compound, space group, system, theory, cell volume per atom [A^3/atom], lab value
Cs2Gd7SiCl18, R-3, -, r2SCAN+rVV10, 29.0, -
PdIrO4, P2/m, -, r2SCAN, 10.7, -
PtI2Br, C2/c, (001)-plane biaxial strain: -1%, HSE06, 35.2, -
PtGe, P6_3/mmc, -, r2SCAN, 17.1, PtGe (Pnma): volume 16.08 Å³/atom (diffraction)
ThRh2Si2, I4/mmm, -, r2SCAN, 17.1, -
CuNb3O8, P2_1/c, -, RPBE, 12.4, volume 11.67 Å³/atom (diffraction)
BiScTe3, R3m, -, HSE06+D3, 29.9, -
Mo0.5Ir0.5O2, P4_2/mnm, random substitutional alloy, r2SCAN+U, 11.1, -
LiSrBi, P4/nmm, -, HSE12, 29.2, -
LaMgReO6, P312, -, r2SCAN, 13.3, -
Cd4Te2SeS, I-4, -, r2SCAN+rVV10, 30.4, -
GaAlP2, R-3m, (0001)-plane biaxial strain: +1%, PBEsol, 20.9, -
Ti2W2Co2CuPt, Fmmm, -, HSEsol, 13.2, -
HgSn2ZnSe4, C2/m, -, LDA, 22.7, -
CdCN2, R-3m, -, r2SCAN, 13.2, volume 13.10 Å³/atom (diffraction)
CuHg2AlSe4, I-42m, -, rSCAN, 25.4, -